First-principles data

We ran DFT (r2SCAN) on TbPmK2O4 in P2/m (remark: 4f levels left out) and found that its energy above the convex hull is 5 meV atom⁻¹ and its D_calc is 5.51 g cm⁻³.
When SnFr2Te2Se in C2/m is calculated with r2SCAN+rVV10, the energy above the convex hull is 3 meV atom⁻¹, the D_calc is 5.43 g cm⁻³ and the formation energy per atom including spin-orbit coupling is -0.916 eV per atom.
We ran DFT (r2SCAN) on YCaCsF6 in Imma and found that its energy above the convex hull is 92 meV atom⁻¹, its cohesive energy per atom is 5.34 eV per atom and its D_calc is 3.18 g cm⁻³.
We ran r2SCAN+rVV10 on GdKPo2 in R-3m and found that its energy above the convex hull is 0.0 meV atom⁻¹, its cohesive energy per atom is 3.89 eV per atom, its D_calc is 6.73 g cm⁻³ and its formation energy per atom including spin-orbit coupling is -1.263 eV per atom.
When VSrCs2Cl6 in Fm-3m is calculated with r2SCAN+U+rVV10, the energy above the convex hull is 22 meV atom⁻¹ and the D_calc is 3.44 g cm⁻³.
When sanguite (KCuCl3) in P21/c is calculated with r2SCAN+U, the energy above the convex hull is 0.0 meV atom⁻¹ and the D_calc is 2.87 g cm⁻³. In the lab, it shows a density of 2.86 g/cm³ (monoclinic).
When V3LaBa2O11 in P21/c is calculated with DFT (r2SCAN), the energy above the convex hull is 6 meV atom⁻¹, the cohesive energy per atom is 6.26 eV per atom and the D_calc is 4.61 g cm⁻³.
We ran r2SCAN+rVV10 on C10H14B2Cl4MnN2O4 in P-1 and found that its energy above the convex hull is 183 meV atom⁻¹, its cohesive energy per atom is 4.77 eV per atom and its D_calc is 1.88 g cm⁻³.
We ran r2SCAN+rVV10 on K4ScPu3Te8 in R-3m and found that its energy above the convex hull is 3 meV atom⁻¹, its cohesive energy per atom is 3.90 eV per atom, its D_calc is 5.73 g cm⁻³ and its formation energy per atom including spin-orbit coupling is -1.438 eV per atom.
When K2TlVSe4 in I-42m is calculated with r2SCAN+rVV10, the energy above the convex hull is 19 meV atom⁻¹, the cohesive energy per atom is 3.52 eV per atom, the D_calc is 4.57 g cm⁻³ and the formation energy per atom including spin-orbit coupling is -1.013 eV per atom.
When K4La3ScS8 in R-3m is calculated with r2SCAN+rVV10, the energy above the convex hull is 32 meV atom⁻¹, the cohesive energy per atom is 4.96 eV per atom and the D_calc is 3.33 g cm⁻³.
We ran r2SCAN+rVV10 on C8H10CuN6S2 in P-1 and found that its energy above the convex hull is 198 meV atom⁻¹, its cohesive energy per atom is 4.62 eV per atom and its D_calc is 1.82 g cm⁻³.
We ran r2SCAN+U on Mn3ZnO6 in P21/c and found that its energy above the convex hull is 90 meV atom⁻¹ and its D_calc is 5.37 g cm⁻³.
When VTiKF6 in C2/c is calculated with r2SCAN+U, the energy above the convex hull is 44 meV atom⁻¹ and the D_calc is 2.88 g cm⁻³.
When CdMg2O3 in P-3m1 is calculated with DFT (r2SCAN), the energy above the convex hull is 53 meV atom⁻¹, the cohesive energy per atom is 4.52 eV per atom and the D_calc is 5.49 g cm⁻³.
We ran r2SCAN+rVV10 on NpSc3Na3Se8 in R-3m and found that its energy above the convex hull is 26 meV atom⁻¹, its cohesive energy per atom is 4.62 eV per atom, its D_calc is 4.84 g cm⁻³ and its formation energy per atom including spin-orbit coupling is -1.778 eV per atom.
We ran r2SCAN+rVV10 on NbBaTlSe4 in P21/m and found that its energy above the convex hull is 14 meV atom⁻¹, its cohesive energy per atom is 4.40 eV per atom, its D_calc is 5.52 g cm⁻³ and its formation energy per atom including spin-orbit coupling is -1.209 eV per atom.
We ran r2SCAN+U on Re3NiLa5O16 in P-1 and found that its energy above the convex hull is 16 meV atom⁻¹, its D_calc is 8.09 g cm⁻³ and its formation energy per atom including spin-orbit coupling is -2.860 eV per atom.
When LiInI4O12 in P-1 is calculated with r2SCAN+rVV10, the energy above the convex hull is 0.0 meV atom⁻¹, the cohesive energy per atom is 3.23 eV per atom, the D_calc is 5.14 g cm⁻³ and the formation energy per atom including spin-orbit coupling is -0.758 eV per atom.
When V2MnSe4 in C2/m is calculated with DFT (r2SCAN), the energy above the convex hull is 1 meV atom⁻¹, the cohesive energy per atom is 4.23 eV per atom and the D_calc is 5.57 g cm⁻³.
When MgCaTl2Br6 in R-3 is calculated with r2SCAN+rVV10, the energy above the convex hull is 38 meV atom⁻¹, the cohesive energy per atom is 3.33 eV per atom, the D_calc is 5.09 g cm⁻³ and the formation energy per atom including spin-orbit coupling is -1.527 eV per atom.
When pyrargyrite (Ag3SbS3) is calculated with DFT (r2SCAN), the energy above the convex hull is 9 meV atom⁻¹, the cohesive energy per atom is 3.07 eV per atom, the D_calc is 5.63 g cm⁻³ and the formation energy per atom including spin-orbit coupling is -0.204 eV per atom. Experiment gives it a density of 5.85 g/cm³ (pyrargyrite, pure mineral) and a formation enthalpy of -141 kJ/mol (powder, 298 K, EMF with solid electrolyte).
We ran r2SCAN+U+rVV10 on CrNaCl4 in C2/c and found that its energy above the convex hull is 52 meV atom⁻¹ and its D_calc is 2.54 g cm⁻³.
We ran DFT (r2SCAN) on GaPdTiLi in F-43m and found that its energy above the convex hull is 0.0 meV atom⁻¹, its cohesive energy per atom is 3.90 eV per atom and its D_calc is 6.78 g cm⁻³.